formula & symmetry & system & theory & remark & result & experiment \\
\hline
PdSb$_{2}$Zn & No. 164 & - & PBEsol & - & softest optical mode frequency at q = 0 (negative if unstable) 81.00 cm-1; basal-plane resistivity due to electron-phonon scattering at 300 K 15.47 uOhm cm; ρ$_{ph}$(300 K) along c 21.52 uOhm cm; total EPC strength λ 0.473; electron mean free path at 300 K 8.659 nm & - \\
D019 trititanium aluminide & - & +1% equibiaxial strain in (11-20) & HSE06 & - & calculated electronic band gap 0.0 eV & unstrained Ti3Al (P63/mmc): band gap 0 eV (metallic, no gap) \\
CuAlSeS & Cc & - & r2SCAN & - & phonon free energy at 50 K 40 meV per atom; phonon free energy at 100 K 37 meV per atom; phonon free energy at 200 K 20 meV per atom; phonon free energy at 298 K -6 meV per atom; phonon free energy at 600 K -128 meV per atom; phonon free energy at 1000 K -347 meV per atom & - \\
MgGe$_{0.375}$Ti$_{0.625}$O$_{3}$ & No. 148 & substitutionally disordered alloy & r2SCAN & - & average Ti–O nearest-neighbor distance 1.97 Å; average Ge–O nearest-neighbor distance 1.92 Å & - \\
GeMnRh & No. 189 & - & r2SCAN & - & λ$_{dip}$ (reflectance) 520 nm; dip reflectance 47 % & - \\
B$_{2}$CPd$_{2}$Sr & No. 139 & - & r2SCAN & - & cell volume per atom 13 Å³/atom & - \\
europium(II) metaborate & No. 60 & - & r2SCAN & - & calculated smallest direct band-gap energy E$_{g}$,dir 0.34 eV & - \\
TiFeRuSi & F-43m & - & r2SCAN & - & shortest Fe–Si distance 2.52 Å; shortest Ti–Fe distance 2.52 Å; shortest Ti–Ru distance 2.52 Å & - \\
AlPt$_{3}$ & No. 221 & (110) in-plane biaxial strain of +1.6%, no out-of-plane cell relaxation & LDA & - & calculated electronic band gap 0.0 eV & - \\
chalcopyrite silver indium telluride & - & Co atom occupying an Ag lattice site, substituted fraction x = 1/8 & r2SCAN+rVV10 & doubtful: the run may have ended in a false, metastable or unconverged electronic or spin state & calculated largest energy gap near the Fermi level 0.536 eV; calculated energy gap between occupied and unoccupied states 0.000 eV & undoped AgInTe2 (I-42d): band gap 0.95 eV (photoconductivity) \\
Mn$_{3}$Rh$_{4}$Zr & No. 229 & - & r2SCAN & - & per-atom electron population of the occupied Zr(4d) states 3.0; Zr 4d-band center vs. E$_{F}$ (occupied states) -3.26 eV; per-atom electron population of the occupied Mn(3d) states 5.5; Mn 3d-band center vs. E$_{F}$ (occupied states) -2.63 eV; per-atom electron population of the occupied Rh(4d) states 8.4; Rh 4d-band center vs. E$_{F}$ (occupied states) -2.55 eV & - \\
ordered Cs$_{1.5}$K$_{0.5}$PdH$_{2}$ & No. 38 & - & PET-MAD-S 1.6+D3(BJ) (machine-learned potential) & - & cell volume per atom 24 Å³/atom & - \\
CaO$_{12}$Ta$_{4}$V & No. 1 & temperature: 300 & Boltzmann equation in the hybrid HSE06 & - & mean relative phonon linewidth at 300 K (BTE, HSE06) 2.97 %; off-diagonal fraction κ$_{OD}$/κ$_{L}$ at 300 K from phonon Boltzmann transport at the HSE06 level 16.45 % & - \\
Ca$_{2}$S$_{6}$SnZr & No. 14 & +1.6% equibiaxial strain in (001) & GLLB-SC & - & hole effective mass (harmonic mean over directions) 0.666 m_e & - \\
BaLaAgS3 & Pnma & - & r2SCAN+rVV10 & - & max. phonon frequency 280 cm-1; highest zone-center longitudinal optical phonon frequency 280 cm-1; arithmetic mean of the phonon frequencies 154 cm-1; first-moment Debye temperature 295 K; largest frequency gap in the phonon band structure 18 cm-1; ZPE 28.6 meV per atom & - \\
Ge$_{3}$Ti$_{2}$Zn & - & (110)-oriented film, thickness t ≈ 8 Å (ordered-cell indices) & HSE06 & - & DOS near E$_{F}$ (about ±0.2 eV) 0.369 states/eV per atom & - \\